DFT results

When LiSr2AgP2 (P-6m2) (on the lattice of LiBa2AgP2) is calculated with AM05, the bulk modulus is 32 GPa.
When YZrAl₆ (P6̄m2, #187) is calculated with DFT-PBEsol, the bulk modulus is 92 GPa.
We ran DFT (r2SCAN) on MnRh4Al3 (Pmmm) and found that its bulk modulus is 204 GPa.
When FeCo₂ (I4/mmm, #139) is calculated with DFT (r2SCAN), the bulk modulus is 200 GPa.
We ran DFT (r2SCAN) on Hg₂CdO₂(SeO₄) (P1̄, #2) and found that its bulk modulus is 63 GPa.
When CuZn₂F₆ (P2₁/c, #14) is calculated with DFT (r2SCAN), the bulk modulus is 64 GPa.
We ran DFT (r2SCAN) on CoRhAs6 (C2/m) and found that its bulk modulus is 125 GPa.
When Pt2GaGeSe8 (P2/m) is calculated with r2SCAN+D4, the bulk modulus is 52 GPa.
When Sr₄HfPbO₈ (P2/m, #10) is calculated with DFT-PBEsol, the bulk modulus is 111 GPa.
We ran r2SCAN+rVV10 on InGaAlSb₃ (Imm2, #44) and found that its bulk modulus is 53 GPa.
When NH₄NaPO₃F·H₂O (Pc, #7) is calculated with r2SCAN+rVV10, the bulk modulus is 36 GPa.
Experimentally, CaWO4 (I41/a) has a bulk modulus of 74 GPa (scheelite, powder, ADXRD in diamond-anvil cell). When CaWO4 (I41/a) is calculated with revPBE+D3, the bulk modulus is 75 GPa.
We ran r2SCAN+rVV10 on TlBiPo₂ (R3̄m, #166) and found that its bulk modulus is 34 GPa.
When Cu(C4H4N2)(SCN) (P21) is calculated with r2SCAN+rVV10, the bulk modulus is 20 GPa.
Measurements on Na2S (antifluorite, Fm-3m) find a bulk modulus of 49.4 GPa. When Na2S (P63/mmc) is calculated with DFT (r2SCAN), the bulk modulus is 32 GPa.
We ran DFT (LDA) on half-Heusler ZrIrSb and found that its bulk modulus is 173 GPa.